{"compound": "orthorhombic YNiSi3", "space_group": "Cmmm, orthorhombic", "method": "revPBE", "volume [Å³/atom]": 17, "measured": "YNiSi3 (Amm2): volume 16.59 Å³/atom (diffraction)"}
{"compound": "RbCu2Br3", "space_group": "Cmcm", "method": "r²SCAN+rVV10", "electron mass (along b) [m_e]": 0.32, "electron mass (along a) [m_e]": 0.32, "electron mass (along c) [m_e]": 0.36}
{"compound": "monoclinic C11H20AuClN2", "space_group": "C2/c, monoclinic", "method": "hybrid DFT (HSE06)", "computed band gap [eV]": 5.3}
{"compound": "rhombohedral Li2AgGe", "space_group": "R-3m, rhombohedral", "method": "HSE06 + spin-orbit coupling", "undoped Seebeck coefficient (300 K) [μV/K]": 3, "undoped Seebeck coefficient (600 K) [μV/K]": 6, "undoped Seebeck coefficient (900 K) [μV/K]": 9}
{"compound": "inverse spinel NiIn2S4", "space_group": "Imma, orthorhombic", "method": "DFT (r2SCAN)", "rms displacement along one axis at 298 K (Ni) [Å]": 0.095, "rms displacement along one axis at 298 K (In) [Å]": 0.096, "rms displacement along one axis at 298 K (S) [Å]": 0.091}
{"compound": "α-IrSn4", "method": "DFT (r2SCAN)", "bulk modulus [GPa]": 90}
{"compound": "Pd3AgB", "space_group": "Pm-3m", "method": "DFT (r2SCAN)", "mean Bader basin volume (Pd) [Å³]": 16.2, "mean Bader basin volume (Ag) [Å³]": 17.0, "mean Bader basin volume (B) [Å³]": 6.3}
{"compound": "orthorhombic Ca2Pt8Si", "space_group": "Amm2, orthorhombic", "method": "DFT (r2SCAN)", "mean interband ε2 from 800 to 2500 nm": 48}